Ag2PuCl6 (space group P4_2/mnm) was studied in r2SCAN+U, where its volume equals 27 Å³/atom. Experimentally, As (R-3m) has a volume of 21.30 Å³/atom (4 K, diffraction). Within DFT-r2SCAN, As (space group Pm-3m) (no spin) is found to have a volume of 20 Å³/atom. Within DFT (LDA), L12 titanium trialuminide (space group Pm-3m) is found to have a volume of 15 Å³/atom. Within r2SCAN+rVV10, ordered InSe0.75S0.25 (space group Pmn2_1) is found to have a volume of 32 Å³/atom. Cr2Mn3Al (space group P4/mmm) (at 2.5 GPa) was studied in rMS-RPBEl, where its volume equals 11 Å³/atom. Within DFT-PBEsol, InSbF6 (space group C2/m) is found to have a volume of 18 Å³/atom. Within PET-OMat-S (machine-learned potential), Li2MgIr3Ni3Ga3 (space group Imm2) is found to have a volume of 13 Å³/atom. KMg2SbTe (space group Pnma) was studied in HSE06+D3, where its volume equals 30 Å³/atom. YMnF6 (space group Fm-3m) was studied in DFT-r2SCAN, where its volume equals 17 Å³/atom. Within DFT-PBEsol, Ta4Cu3 (space group P6/mmm) is found to have a volume of 15 Å³/atom. orthorhombic dicalcium silicide (space group Pnma) was studied in DFT-r2SCAN, where its volume equals 28 Å³/atom. Within DFT-HSE06, BaZnIn (space group C2/m) is found to have a volume of 30 Å³/atom. Within r2SCAN+rVV10, NaCuAl2Te4 (space group C2/m) is found to have a volume of 30 Å³/atom. Within DFT-HSE06, LuLa3O (space group Pm-3m) is found to have a volume of 28 Å³/atom. CuAlSSe (space group I212121) was studied in SevenNet-l3i5 (machine-learned potential), where its volume equals 20 Å³/atom. Within DFT-HSE06, PbSi2Ge2 (space group Cm) is found to have a volume of 25 Å³/atom. Measurements on NiC6N2H4Br2 (Pmc21) find a volume of 14.22 Å³/atom (298 K, diffraction). Within r2SCAN+rVV10, NiC6N2H4Br2 (space group Pmc2_1) is found to have a volume of 14 Å³/atom. Li2PtPoO6 (space group Pnn2) was studied in DFT-r2SCAN, where its volume equals 11 Å³/atom. Within DFT-r2SCAN, MgPdZn11 (space group C2/m) is found to have a volume of 15 Å³/atom. Pd3InSn2 (space group P6_3/mmc) was studied in DFT-PBEsol, where its volume equals 20 Å³/atom. Within DFT-PBEsol, MnRh5Cu2 (space group I4/mmm) (+1.6% biaxial strain parallel to (100)) is found to have a volume of 13 Å³/atom. CrPaTaO6 (space group C2/c) was studied in r2SCAN+U, where its volume equals 14 Å³/atom. BaCa2LaCo (space group P4/mmm) was studied in DFT-r2SCAN, where its volume equals 37 Å³/atom. ThPuCl6 (space group R-3) was studied in r2SCAN+rVV10, where its volume equals 31 Å³/atom. Ca3Cu2Sn3 (space group C2/m) was studied in DFT-r2SCAN, where its volume equals 24 Å³/atom. ordered RbMg0.5Cd0.5F3 (space group Fm-3m) (+0.75% biaxial strain parallel to (001)) was studied in vdW-DF-C09, where its volume equals 15 Å³/atom. Nb4Au2CN (space group P-3m1) was studied in DFT-r2SCAN, where its volume equals 15 Å³/atom. Mn3Ni2RhP3 (space group Amm2) was studied in DFT-r2SCAN, where its volume equals 12 Å³/atom. ordered Mg0.5Hg0.5SiP2 (space group I-4) was studied in DFT-PBEsol, where its volume equals 21 Å³/atom. Ba2HfNbTe6 (space group P4/mmm) was studied in DFT-r2SCAN, where its volume equals 35 Å³/atom. Within PET-OMAD-S (machine-learned potential), Ti4Ta2C5 (space group C2/m) is found to have a volume of 11 Å³/atom. Within HISS, Zr5Zn (space group P-62m) is found to have a volume of 22 Å³/atom.